DFT results

Formula & Space group & System & Method & V/N [Å³ per atom] & experimental value \\
\hline
CuN$_{20}$Ti$_{19}$ & Imma, no. 74 & - & r2SCAN meta-GGA & 9.5 & - \\
KS$_{2}$Sm & R$\bar{3}$m, no. 166 & - & r2SCAN+rVV10 & 26.6 & volume = 26.78 Å³/atom (293 K, diffraction) \\
rock-salt AsPa & - & - & r2SCAN meta-GGA & 24.2 & - \\
AuCd2Ga & R3m & - & AM05 & 21.3 & - \\
Cd$_{3}$Hg$_{2}$O$_{6}$Zn & Cm, no. 8 & - & HSE06 hybrid DFT & 14.4 & - \\
K$_{2}$Mg$_{2}$O$_{7}$Si$_{2}$ & P$\bar{3}$1m, no. 162 & under an applied pressure of 3 GPa & SevenNet-0+D3(BJ) (machine-learned potential) & 11.1 & - \\
AgCs$_{3}$F$_{5}$ & P4/mbm, no. 127 & - & r2SCAN meta-GGA & 23.4 & - \\
Pd5Se4 & P2 & - & r2SCAN meta-GGA & 20.4 & - \\